Calculated properties

crystal  space group  case  functional  remark  result  experiment
tetragonal Ca₃Mn₂Si₃O₁₂  I4₁/a, No. 88  -  r²SCAN+U  -  volume 11.0 Å³ per atom  Ca3Mn2Si3O12 (Ia-3d): volume 10.99 Å³/atom (diffraction)
MnPdTeO6  P-31c  -  r²SCAN+U  -  bulk modulus 130 GPa  -
Zr₂Ni/AlGaN₂(0001) interface  -  -  r²SCAN with HSE06 band edges  this method failed its lab check  electron barrier 0.54 eV; hole barrier 3.65 eV  -
Rb2S3  Cmc21  holes  HSE06+SOC  -  Seebeck coefficient at 900 K (doping 1e+18 per cm³) 780 μV/K; Seebeck coefficient at 900 K (doping 1e+19 per cm³) 581 μV/K; Seebeck coefficient at 900 K (doping 1e+20 per cm³) 382 μV/K; Seebeck coefficient at 900 K (doping 1e+21 per cm³) 182 μV/K  -
tetragonal lithium lanthanum titanium oxide (LiLaTiO₄)  P4/nmm, No. 129  -  r2SCAN  -  electrons per atom (filled shells, La 5d) 1.1; band centre from the valence band top (filled shells, La 5d) -2.04 eV; electrons per atom (filled shells, La 4f) 0.2; band centre from the valence band top (filled shells, La 4f) -1.17 eV; electrons per atom (filled shells, Ti 3d) 2.0; band centre from the valence band top (filled shells, Ti 3d) -3.24 eV  -
stannite Cu₂CdGeTe₄  -  -  r²SCAN+rVV10  -  electrons per atom (filled shells, Cu 3d) 9.8; band centre from the valence band top (filled shells, Cu 3d) -2.45 eV; electrons per atom (filled shells, Cd 4d) 10; band centre from the valence band top (filled shells, Cd 4d) -9.11 eV; electrons per atom (filled shells, Ge 4s) 1.5; band centre from the valence band top (filled shells, Ge 4s) -9.72 eV  -
Zr4Co7Ge3Si3  R3m  neutral Co vacancy (6-fold site), 34-atom cell, from the pure elements  PBEsol  -  formation energy 2.83 eV  -
monoclinic cobalt platinum selenide (Co₅PtSe₁₂)  C2/m, No. 12  -  r²SCAN+rVV10  -  nearest neighbours (Co–Se) 2.35 Å; nearest neighbours (Pt–Se) 2.49 Å  -
orthorhombic intermetallic CaScSn₂  Amm2, No. 38  -  r2SCAN  -  resistivity times mean free path along worst axis 46.6 ×10⁻¹⁶ Ω m²  -
amorphous Ge28As10Se53S9  -  -  r²SCAN+rVV10  a learned potential made the glass  density 4.154 g/cm³; Young's modulus 18.515 GPa; mean coordination 2.647; mean bond length 2.376 Å; formation energy -0.173 eV/atom  -
CaAlGa3O7  P1  -  CHGNet 0.3.0 (machine-learned potential)  without LO-TO splitting  highest zone-center phonon 794 cm⁻¹  -
cubic ordered ZnTe₀.₂₅Se₀.₇₅  Pm3̄m, No. 221  -  PBEsol  -  formation energy -0.31 eV per atom  -
orthorhombic strontium tantalum oxide (SrTa₈O₁₄)  Pbam, No. 55  -  r2SCAN  -  lattice thermal conductivity in its best direction at 300 K by the Boltzmann equation in r2SCAN 6.07 W/(m K)  -
orthorhombic Zr₂TiGeO₈  Imm2, No. 44  -  HSE06  -  theoretical smallest direct gap 3.813 eV  -
cubic intermetallic MgCoIrSn  F4̄3m, No. 216  (110) plane strained biaxially by -3%  vdW-DF-cx  -  density of states within about 0.2 eV of the Fermi level 0.523 states/eV per atom; mean Fermi velocity 3.356 10⁵ m/s; spin polarisation near the Fermi level 14.61 %; largest spin moment on one atom 0.157 μB  -
C49 ZrSi₂  -  (131)-oriented surface  r2SCAN  -  work function 4.26 eV  ZrSi2 (Cmcm): work function 3.95 eV